Simulation summary

MgMo2O5 [Cmcm] was studied in r2SCAN+U, where its V/N equals 12.6 Å³ per atom.
CsMoBr6 [C2/c, monoclinic] was studied in r2SCAN+U+rVV10, where its V/N equals 31.6 Å³ per atom.
Ni3Fe [I4/mmm] was studied in GGA-PBEsol, where its V/N equals 10.6 Å³ per atom. When Ni3Fe (Pm-3m) is measured, the volume is 11.14 Å³/atom (diffraction).
Ge2Si [I4_1/amd, tetragonal] (under biaxial strain of +2% in the (110) plane) was studied in MS2, where its V/N equals 22.4 Å³ per atom.
Within GFN1-xTB (tight binding), germanium carbide [R-3m, rhombohedral] is found to have a V/N of 12.9 Å³ per atom.
Within CHGNet 0.3.0+D3(BJ) (machine-learned potential), LiHgBr3 [C2/m, monoclinic] (under biaxial strain of +0.5% in the (001) plane) is found to have a V/N of 28.6 Å³ per atom.
Within r2SCAN+D3(BJ), iodine chloride [Cm, monoclinic] is found to have a V/N of 37.3 Å³ per atom. Experiment gives ICl (P21/c) a volume of 35.72 Å³/atom (diffraction).
La47ScNi15N [Cm, monoclinic] was studied in r²SCAN, where its V/N equals 30.2 Å³ per atom.
zinc(II) oxide [R3m, rhombohedral] was studied in MACE-MPA-0 (machine-learned potential), where its V/N equals 12.4 Å³ per atom. Experiment gives ZnO (P63mc) a volume of 11.90 Å³/atom (298 K, diffraction).
HfZr5Rh6 [C2/m, monoclinic] was studied in r²SCAN, where its V/N equals 18.0 Å³ per atom.
ordered Sn0.5Ge0.25Si0.25 [P6_3mc, hexagonal] was studied in r²SCAN, where its V/N equals 28.0 Å³ per atom.
C8H10N2OS [P-1] was studied in r2SCAN+rVV10, where its V/N equals 9.5 Å³ per atom. Experiment gives it a volume of 9.93 Å³/atom (100 K, diffraction).